| Formula | Symmetry | Case | experiment | Method | Remark | Result |
|---|---|---|---|---|---|---|
| LuTa3O9 | No. 62 | - | - | HSE12 | - | calculated E_g 4.7 eV |
| BN | F-43m | Mg on B's site next to O on N's site | - | DFT-HSE06 | - | E_b (Fermi energy at the valence band edge, energy cost of separating the pair) 1.25 eV; E_b (Fermi energy at mid-gap, energy cost of separating the pair) 1.94 eV; E_b (Fermi energy at the conduction band edge, energy cost of separating the pair) 1.18 eV; E_b (neutral defects, energy cost of separating the pair) 6.75 eV |
| KSr2PuO6 | No. 14 | - | - | r²SCAN+U | - | width of the fully spin-polarized energy window below the VBM 0.11 eV; E_CBM(opposite spin) − E_CBM 0.20 eV |
| film of cubic BeTe(110) on cubic SiGe(110) | - | - | - | r²SCAN+rVV10 | - | interfacial separation energy per unit area 1.80 J/m^2; minimum film–substrate interatomic distance 2.23 Å; interfacial dipole -0.59 eV |
| CsBaTa6Cl18 | No. 163 | - | - | r²SCAN+rVV10 | - | average QTAIM charge of Cs 0.90 e; average QTAIM charge of Ba 1.64 e; average QTAIM charge of Ta 1.50 e; average QTAIM charge of Cl -0.64 e |
| Y2SeS2 | No. 15 | - | - | vdW-DF3-opt1 | - | excess enthalpy over a mechanical mixture of C2/c Y2Se3 and C2/c Y2S3 -5.002 meV atom⁻¹ |
| Ba6Te5Se | No. 12 | - | - | DFT-HSE06 | - | calculated E_g 2.3 eV |
| AlN(0001) with a W overlayer | - | - | - | DFT-r2SCAN | - | interfacial energy γ 3.39 J/m^2 |
| La2O2(O2) | No. 12 | (11-1) surface | - | the study of adsorption in HSE06+D4 (starting from r²SCAN's structures) | - | energy of adsorption of OH from the D4-corrected HSE06 hybrid functional 1.30 eV |
| Na2NpO4 | No. 55 | - | formation enthalpy = -1763.8 kJ/mol (α, 298.15 K) | DFT-r2SCAN | - | E_hull 0.0 meV atom⁻¹; E_coh 5.23 eV/atom; density ρ 6.05 g cm⁻³; formation energy with SOC -2.712 eV/atom |
| Sc6Cu2O | No. 14 | O(1s) photoemission peak, reference: IrO2, in space group 136 | - | DFT-r2SCAN | - | binding energy relative to the Fermi level 531.59 eV; core-level shift 1.59 eV; initial-state BE shift 0.88 eV; BE shift due to core-hole screening 0.72 eV |
| Li2TaO3 | No. 15 | - | - | SCAN+rVV10 | doubtful: it includes the strain energy of another functional's geometry | heat of formation -2.6 eV/atom |
| film of cubic ScNi2(100) on orthorhombic InBr(010) | - | - | - | r²SCAN+rVV10 with HSE06 band edges | this method failed a lab check: a barrier's change between two metals on one substrate | electron Schottky barrier 0.527 eV; hole Schottky barrier 0.779 eV |
| TiFe4Ga | No. 216 | - | - | r²SCAN + spin-orbit coupling | - | orbital contribution to the Ti magnetic moment with spins oriented along the a axis -0.022 μ_B; orbital contribution to the Fe magnetic moment with spins oriented along the a axis 0.039 μ_B |
| Zn3STe2 | No. 156 | - | - | MGGAC | - | reciprocal of the direction-averaged inverse hole effective mass 0.328 m_0 |
| Au7Ag2In2 | C2/m | - | - | DFT-HSE06 | - | near-Fermi-level density of states (DOS, window half-width ≈ 0.4 eV) 0.246 states/eV per atom |
| LaAu6Al3 | No. 1 | - | - | DFT-r2SCAN | - | worst-axis ρ_0λ 30.8 ×10⁻¹⁶ Ω m² |
| Bi2Se2IBr | Pm | - | - | DD-PBE0 | - | calculated E_g 1.9 eV |
| SnVAsO6 | No. 149 | - | - | DFT-HSE06 | not the ground state; without LO-TO splitting | top zone-centre optical mode 752 cm-1 |
| NiMnTaO6 | No. 102 | - | - | r²SCAN+U | - | worst-axis ρ_0λ 668 ×10⁻¹⁶ Ω m²; spin polarization of the current 86 % |
| Y2CoNiGa4 | Amm2 | - | - | DFT-r2SCAN | - | yttrium 4d density of states at the Fermi energy per eV per yttrium atom 0.65; cobalt 3d density of states at the Fermi energy per eV per cobalt atom 1.09; nickel 3d density of states at the Fermi energy per eV per nickel atom 0.35; gallium 4s density of states at the Fermi energy per eV per gallium atom 0.025; gallium 4p density of states at the Fermi energy per eV per gallium atom 0.30 |
| Fe7Al12 (010) | No. 2 | Al termination above Fe, Al, Al and Fe | - | DFT-r2SCAN | - | electron work function 4.4 eV |
| Co3(C2O4)(SeO3)2 | C2/m | - | - | r²SCAN+U shifted to the HSE06 gap | - | zero-frequency electronic refractive index 1.86; ion-clamped dielectric constant 3.45; RI at 589 nm 1.90; long-wavelength refractive-index anisotropy 0.159; Δn(589 nm) 0.173; Abbe's number 30 |
| Li3CuCl4 | No. 160 | - | - | WC | - | volume 20 Å³ per atom |
| Y2Ir2Zn3 | No. 12 | - | - | DFT-r2SCAN | - | bandgap calculated with spin–orbit coupling (SOC) 0.00 eV |
| Be12Mo | I4/mmm | neutral Be vacancy (10-fold site), 52-atom cell, Mo-rich | - | DFT-r2SCAN | - | defect formation enthalpy ΔH_f 1.6 eV |
| low-temperature Mn4Al11 | - | - | volume = 14.45 Å³/atom (diffraction) | DFT-r2SCAN | - | volume 14 Å³ per atom |
| GaHf3N2 | No. 194 | - | - | a learned potential, Reuss's bound at 300 K, on a structure that the potential relaxed and DFT didn't | - | Reuss-averaged bulk modulus B_R at 300 K (ML potential) 192.3 GPa |
| Cu2Al3 | P-3m1 | - | - | DFT-r2SCAN | - | mean atoms-in-molecules (AIM) basin volume for Cu 22.6 Å3; mean atoms-in-molecules (AIM) basin volume for Al 9.2 Å3 |
| LiCm2HO3 | No. 71 | - | - | DFT-r2SCAN | - | EFG V_zz (Li) -0.30 ×10²¹ V/m²; EFG asymmetry parameter η at the Li site 0.30; Li NQCC (absolute value) 0.288 MHz; position of the highest-frequency peak in the lithium NQR spectrum 0.146 MHz; EFG V_zz (H) 0.27 ×10²¹ V/m²; EFG asymmetry parameter η at the H site 0.15 |
| C4H10N10O8P2Zn3 | No. 15 | - | - | r²SCAN+rVV10 | - | E_hull 44 meV atom⁻¹; E_coh 4.59 eV/atom; density ρ 2.73 g cm⁻³ |
| Rb2Ag2NpTe4 | No. 12 | - | - | r²SCAN+rVV10 | - | E_hull 0.0 meV atom⁻¹; E_coh 3.49 eV/atom; density ρ 6.34 g cm⁻³; formation energy with SOC -0.931 eV/atom |